{"compound": "IrPt", "space_group": "P4/mmm, tetragonal", "method": "PBEsol", "bulk modulus [GPa]": 338, "experiment": "Ir0.5Pt0.5 (fcc solid solution, Fm-3m): bulk modulus = 321 GPa (300 K, synchrotron XRD in diamond anvil cell)"}
{"compound": "Be2ZnCu3", "space_group": "P-3m1", "method": "PBEsol", "bulk modulus [GPa]": 148}
{"compound": "Rh2VGe", "space_group": "I4/mmm", "method": "r²SCAN", "bulk modulus [GPa]": 221}
{"compound": "A15 Nb3Ga", "space_group": "Pm-3n", "method": "PBEsol", "bulk modulus [GPa]": 178, "experiment": "bulk modulus = 198 GPa (powder)"}
{"compound": "ordered Cd₀.₇₅Zn₀.₂₅S", "space_group": "P4̄m2, tetragonal", "method": "PET-OMAD-S (machine-learned potential)", "bulk modulus [GPa]": 64}
{"compound": "ordered Rb₀.₇₅K₀.₂₅F", "space_group": "Pm3̄m, cubic", "method": "PET-OMAD-S (machine-learned potential)", "bulk modulus [GPa]": 30}
{"compound": "ordered Si₀.₅Ge₀.₅", "space_group": "Imm2, orthorhombic", "method": "PBEsol", "bulk modulus [GPa]": 74}
{"compound": "body-centered cubic V", "method": "PBE", "bulk modulus [GPa]": 184, "experiment": "bulk modulus = 160 GPa (bcc)"}
{"compound": "Mg₃Ti₄V₂N₉", "space_group": "I4₁/a, tetragonal", "method": "r²SCAN", "bulk modulus [GPa]": 228}
{"compound": "InAl₂P₂As", "space_group": "I4̄m2, tetragonal", "method": "PET-OMat-S (machine-learned potential)", "bulk modulus [GPa]": 70}
{"compound": "B1 BaS", "system": "at 1 gigapascals", "method": "LDA", "bulk modulus [GPa]": 56, "experiment": "BaS (Fm-3m) at ambient pressure: bulk modulus = 55.1 GPa (diamond-anvil powder XRD)"}
{"compound": "GaAl₂N₃", "space_group": "I4/mmm, tetragonal", "system": "(100) in-plane biaxial strain of -2.25%", "method": "PBEsol", "bulk modulus [GPa]": 294}